Task: estimate the HSE result for BaCa2F8 [C2/m, monoclinic].
Answer: calculated minimum vertical gap between the valence and conduction bands 2.90 eV and calculated band gap including spin-orbit coupling 2.83 eV

Q: What does r²SCAN+rVV10 give for Zn3BeTe4 [I-42m, tetragonal]?
A: The calculated minimum vertical gap between the valence and conduction bands is 2.34 eV.

Q: What does HSE give for Cu4TiSe4 [I-42m, tetragonal]?
A: The calculated minimum vertical gap between the valence and conduction bands is 2.46 eV and the calculated band gap including spin-orbit coupling is 2.06 eV.
Experimentally, Cu4TiSe4 (cubic, sulvanite-related 2x2x2 superstructure, F-43c) has a smallest direct gap of 1.31 eV (powder, diffuse reflectance) and a band gap of 1.15 eV (film, spectroscopic ellipsometry).

Q: What does r²SCANh give for BaTiS3 [P2_1/c, monoclinic]?
A: The calculated minimum vertical gap between the valence and conduction bands is 1.20 eV and the crystal density is 3.95 g/cm^3.
In the lab, BaTiS3 (quasi-1D hexagonal, P63cm) shows a band gap of 0.28 eV (optical absorption).

Task: estimate the HSE result for As2Se5 [Fdd2].
Answer: calculated minimum vertical gap between the valence and conduction bands 2.46 eV and calculated band gap including spin-orbit coupling 2.35 eV

Task: estimate the r²SCAN+rVV10 result for In2NpI4Br2 [C2/m, monoclinic].
Answer: calculated minimum vertical gap between the valence and conduction bands 1.04 eV

Task: estimate the HSE result for C11H7N [P2_1, monoclinic].
Answer: calculated minimum vertical gap between the valence and conduction bands 3.43 eV and calculated band gap including spin-orbit coupling 3.34 eV

Q: What does HSE give for BaCuCrTe3 [P2_1/m, monoclinic]?
A: The calculated minimum vertical gap between the valence and conduction bands is 0.58 eV.

Task: estimate the HSE result for Ag2PbInF8 [P-1, triclinic].
Answer: calculated minimum vertical gap between the valence and conduction bands 0.43 eV and calculated band gap including spin-orbit coupling 0.39 eV

Task: estimate the r²SCAN result for KAsTeO6 [Imma] (no spin).
Answer: calculated minimum vertical gap between the valence and conduction bands 1.62 eV

Task: estimate the HSE result for C9H11NO4S [P2_1, monoclinic].
Answer: calculated minimum vertical gap between the valence and conduction bands 5.26 eV and calculated band gap including spin-orbit coupling 5.16 eV

Task: estimate the HSE result for Ba2TiO4 [I4/mmm, tetragonal].
Answer: calculated minimum vertical gap between the valence and conduction bands 3.47 eV and calculated band gap including spin-orbit coupling 3.29 eV

Q: What does r²SCAN give for CsTmMo2O8 [P-3m1, trigonal] (remark: 4f levels left out)?
A: The calculated minimum vertical gap between the valence and conduction bands is 4.51 eV.

Q: What does HSE give for ordered LiBaSb0.5As0.5 [P-6m2, hexagonal]?
A: The calculated minimum vertical gap between the valence and conduction bands is 1.42 eV, the calculated band gap including spin-orbit coupling is 1.16 eV and the calculated smallest direct gap including spin–orbit coupling (SOC) is 1.24 eV.

Q: What does GGA-PBE give for Cs3Sb2Br9 [P-3m1]?
A: The calculated minimum vertical gap between the valence and conduction bands is 2.01 eV.
In the lab, it shows an optical gap of 2.3 eV (powder).

Task: estimate the HSE06+D3 result for B6O7N5H11 [P-1, triclinic].
Answer: calculated minimum vertical gap between the valence and conduction bands 6.26 eV, crystal density 1.73 g/cm^3 and E_hull (compound itself excluded from the hull) 75 meV per atom